TmCo4B (CeCo4B type, P6/mmm, 12 atoms per cell, 298 K) | experimental | volume of the conventional unit cell 145.5 Å³, or 12.12 Å³ per atom
Sm2Zr2O7 (pyrochlore, Fd-3m, 88 atoms per cell, powder XRD) | experimental | volume of the conventional unit cell 1183 Å³, or 13.44 Å³ per atom
CaMn2Ge2 (I4/mmm, 10 atoms per cell) | experimental | volume of the conventional unit cell 189.2 Å³, or 18.92 Å³ per atom
K3ErV2O8 (P-3m1, 14 atoms per cell, 293 K, diffraction) | experimental | volume of the conventional unit cell 227.7 Å³, or 16.26 Å³ per atom
NH9CoC2P2O7 (P-1, 44 atoms per cell, 293 K, diffraction) | experimental | volume of the conventional unit cell 394.8 Å³, or 8.97 Å³ per atom
BiMgNi (MgAgAs type, F-43m, Z = 4) | experimental | volume of the conventional unit cell 234 Å³, or 19.50 Å³ per atom
Li3Zn2Sn4 (P63/mmc, 18 atoms per cell, 293 K, diffraction) | experimental | volume of the conventional unit cell 392.8 Å³, or 21.82 Å³ per atom
Ba(FeSb3)4 (Im-3, 34 atoms per cell, powder, 3 K, diffraction) | experimental | volume of the conventional unit cell 773.6 Å³, or 22.75 Å³ per atom
SiC (α, 6H, P63mc, 12 atoms per cell) | experimental | volume of the conventional unit cell 123.2 Å³, or 10.27 Å³ per atom
InN (wurtzite, P63mc, Z = 2, polycrystal, c-axis oriented) | experimental | volume of the conventional unit cell 62.06 Å³, or 15.51 Å³ per atom
Mn3AuN (Mn4N type, Pm-3m, 5 atoms per cell, 298 K) | experimental | volume of the conventional unit cell 65.13 Å³, or 13.03 Å³ per atom
CsPuP2S7 (P21/c, Z = 4, diffraction) | experimental | volume of the conventional unit cell 1144 Å³, or 26.00 Å³ per atom
BaLu2Se4 (Pnma, Z = 4, 293 K, diffraction) | experimental | volume of the conventional unit cell 771 Å³, or 27.54 Å³ per atom
Hf (β, cubic, Im-3m, 2 atoms per cell, high-temperature phase) | experimental | volume of the conventional unit cell 47.44 Å³, or 23.72 Å³ per atom
C9H10N4O (P-1, 48 atoms per cell, 293 K, diffraction) | experimental | volume of the conventional unit cell 487.2 Å³, or 10.15 Å³ per atom
LiCoO2 (R-3m, hexagonal axes, 12 atoms per cell) | experimental | volume of the conventional unit cell 96.42 Å³, or 8.03 Å³ per atom